Calculated properties

- CaTi3O7 [Pnma, No. 62]: a hybrid's calculation of manganese's light (HSE06 ΔSCF on r2SCAN+U's structure, scaled to measurement) Eem(Mn²⁺) 1.955 eV
- Sr2Si(001)/AlInN2(010) [wurtzite (10-10)] interface, coincidence cell 2: r2SCAN+rVV10 W_sep 1.75 J/m², shortest nearest-neighbour distance across the interface 2.38 Å, potential step due to the interface dipole -1.60 eV
- Sn2S3Se [C2/m, No. 12], ultrathin sheet, 1-layer-thick film: r2SCAN+D3(BJ) cleavage energy Ecl 0.28 J/m²
- Zn2VO4 [C2/m]: r2SCAN+U spin splitting between the valence band edges 0.79 eV, spin splitting between the conduction band edges 0.80 eV
- MgSc2O4 [Pnma, No. 62]: DFT-r2SCAN mass density 3.86 g/cm^3, energy relative to competing phases 166 meV per atom, cohesive energy (E_coh) 6.46 eV per atom
- Zr6SiBi2 [P-62m, No. 189]: DFT-r2SCAN EFG Vzz (Si) -2.49 ×10²¹ V/m², ηQ(Si) 0.00, EFG Vzz (Bi) 5.97 ×10²¹ V/m², ηQ(Bi) 0.00, magnitude of the Bi quadrupole coupling constant 60.9 MHz, highest nuclear quadrupole resonance frequency of bismuth 10.2 MHz
- B20 chromium monosilicide, +1.5% biaxial strain parallel to (111): DFT-r2SCAN volume per atom 12.1 Å^3/atom [measured: unstrained CrSi (P213): volume 12.33 Å³/atom (diffraction)]
- Li3AgCl4 [R3m, No. 160], +2% biaxial strain in (0001), no Poisson relaxation: DFT-r2SCAN (remark: without LO-TO splitting) highest phonon wavenumber at q = 0 (without LO–TO splitting) 400 cm-1